DFT results

formula; symmetry; system; theory; remark; result; measured
Ba4B2ON4; Cmce; -; r2SCAN; -; "dimensionless Fröhlich hole–phonon coupling constant 4.86; hole-polaron binding energy Eb 220 meV; mean energy of the longitudinal polar phonons 42 meV"; -
Hf-Ta-Ir compound Hf2Ta3Ir; P63/mmc; -; r2SCAN; -; average imaginary part of the interband relative permittivity (800–2500 nm) 40; -
Cs2Cu2ZrTe4 (cesium copper zirconium telluride); C222; -; r²SCAN+rVV10; -; "bandgap pressure coefficient αP -69.5 meV/GPa; calculated band-gap deformation potential dE_g/d ln V 1.85 eV; calculated hydrostatic deformation potential of the lowest direct gap (dE/d ln V) 1.48 eV; incompressibility K 26.7 GPa"; -
ordered CdSnP0.5Sb1.5; C2; -1.2% biaxial strain parallel to (001); MACE-MPA-0+D3(BJ) (machine-learned potential); -; cell volume per atom 31.4 Å3/atom; -
Mo-Cr compound Mo11Cr5; Pm; -; r2SCAN; -; "mean Bader effective charge QB of Mo -0.12 e; mean Bader effective charge QB of Cr 0.25 e"; -
EuTaO4 (europium tantalum oxide); C2/c; -; GAM; doubtful: it includes the strain energy of another functional's geometry; enthalpy of formation -2.32 eV atom⁻¹; -
Ti15Cd6Bi2As (titanium cadmium bismuth arsenide); Fmmm; -; HSE06; -; mean density of states in a window of roughly ±0.4 eV centred on EF 0.567 states/eV per atom; -
Mn-Au-Al compound MnAuAl; P4/mmm; -; r2SCAN; -; "ρλ along the worst axis 16.4 ×10⁻¹⁶ Ω m²; current spin polarisation P 41 %"; -
KLaSn2O6; I-42m; -; PBEsol; -; cell volume per atom 13.2 Å3/atom; -
La2NBi; P4/nmm; -; optPBE-vdW; -; cell volume per atom 28.1 Å3/atom; -
RbMn(O2)Cl3; Pcca; -; r²SCAN+U+rVV10; -; enthalpy of formation -1.28 eV atom⁻¹; -
ordered ZnS0.2Te0.8; Imm2; -; Stillinger-Weber (force field); -; bulk modulus 69 GPa; -
Cs3Na2Sb4 (cesium sodium antimonide); C2/m; -; r²SCAN+rVV10; -; enthalpy of formation -0.58 eV atom⁻¹; -
ZrMoGeC; P-6m2; -; PBEsol; -; cell volume per atom 14.4 Å3/atom; -
MgCd4S5; R3m; -; r²SCAN+rVV10; -; "axial strain εa (%) at a volume strain of 1% 0.34; axial strain εc (%) at a volume strain of 1% 0.33"; -
a-S-Se-Si (34 at.% Se and 15 at.% Si, balance S); -; -; r²SCAN with HSE06's shift; a learned potential made the glass; n (λ = 1550 nm) 2.094; -
Ba4Ti3O10 (barium titanium oxide); Fmm2; -; r2SCAN; -; "k²_max (thickness-shear mode) 59.0 %; maximum e31,f 4.79 C/m²; maximum energy harvesting figure of merit 35.4 GPa"; -
Sc2WO6; P42/mnm; Zr on Sc's site; r²SCAN with HSE06 band edges; further charges may be stable; "number of unpaired electrons in the +1 charge state 0.00; number of unpaired electrons in the 0 charge state 1"; -
Tl2BiScTe4 (thallium bismuth scandium telluride); P2/m; -; r²SCAN+rVV10 shifted to the HSE06 gap; -; "n∞ 3.75; ε_inf 14.1; 589 nm refractive index 5.18; optical anisotropy Δn in the long-wavelength limit 0.129; refractive-index anisotropy at 589 nm 0.479; energy at which direct absorption first reaches 1 per micrometre 1.82 eV"; -
Ba3GeO5; I4/mcm; (112) slab, terminated by half a layer of Ba, with O beneath, from the bulk band edges; HSE06; -; surface electron affinity χ -1.38 eV; -
La-Ni-Zn compound LaNi6Zn6; Immm; -; r2SCAN; -; "width of the hyperbolic region 0.00 eV; average imaginary part of the interband relative permittivity (800–2500 nm) 50"; -
Ag3NbO4 (silver niobium oxide); C2/c; -; r²SCAN shifted to the HSE06 gap; -; "calculated blueshift of the absorption onset from the bandgap 0.52 eV; energy at which direct absorption first reaches 10 per micrometre 3.19 eV; α at 589 nm (direct transitions only) 0.00 per μm; limiting efficiency of a 0.5-micrometre-thick solar cell based on the direct absorption spectrum 8.2 %"; -
Fe2V4O13 (iron vanadium oxide); P21/c; -; r²SCAN+U; -; C46 7.5 GPa; -
ZrTe5 (zirconium telluride); Cmcm; at a temperature of 300 K; r²SCAN+rVV10; -; "a-axis phonon thermal conductivity κph 3.8 W/(m K); lattice thermal conductivity κl in the b direction 0.70 W/(m K); c-axis phonon thermal conductivity kph 1.9 W/(m K)"; thermal conductivity = 2.2 W/(m K) (polycrystal, 295 K, PPMS)
cubic zinc sulfide (110) on a monoclinic Bi2Se3O10 (100) substrate; -; -; r²SCAN+rVV10; -; "W_sep 0.35 J/m2; minimum atom–atom distance between film and substrate 2.09 Å; interface dipole potential -0.33 eV"; -
Pd6CuSb (palladium copper antimonide); P4/mmm; -; r2SCAN; -; "absorptive part of the interband relative permittivity at 3 eV 12; absorptive part of the interband relative permittivity at 5 eV 5.9"; -
Cu2ZnGeTeS3; Cm; -; PBEsol; -; enthalpy of formation -0.37 eV atom⁻¹; -
Sc-Pd-Pt compound Sc4Pd2Pt3; C2/m; -; r2SCAN; -; "absorptive part of the interband relative permittivity at 3 eV 11; absorptive part of the interband relative permittivity at 5 eV 12"; -
ordered Cd0.75Zn0.25Te; I-42m; Te antisite on the Cd site, Wyck. 4d, x/a = 0, y/b = 0.5, z/c = 0.25; r²SCAN+rVV10 with HSE06 band edges; -; "(-2/-1) CTL above the VBM 1.50 eV; (-2/-1) CTL below the CBM 0.21 eV"; -
ordered BeGeAs0.5P1.5; C2; As vacancy; r²SCAN with HSE06 band edges; -; "(0/+1) CTL above the VBM 0.40 eV; (0/+1) CTL below the CBM 1.08 eV; (-1/0) CTL above the VBM 0.91 eV; (-1/0) CTL below the CBM 0.57 eV"; -
InZr3N2 (indium zirconium nitride); P63/mmc; (10-10) slab, terminated by 0.5 In (out of InZr), with Zr (out of ZrN), N (out of ZrN), In0.5Zr (out of InZr) and ZrN beneath; r2SCAN; -; vertical relaxation of surface indium (negative towards the centre of the slab) -0.12 Å; -
CuGaSeS; I212121; Ga vacancy; r²SCAN with HSE06 band edges; further charges may be stable; "number of unpaired electrons in the 0 charge state 1; number of unpaired electrons in the -2 charge state 1; number of unpaired electrons in the -3 charge state 0.00"; -